{"compound": "P", "space_group": "R-3m", "method": "PBE0", "calculated energy band gap [eV]": 4.37, "lab value": "P (black phosphorus (orthorhombic), Cmce): band gap 0.33 eV (4.4 K, scanning tunneling spectroscopy)"}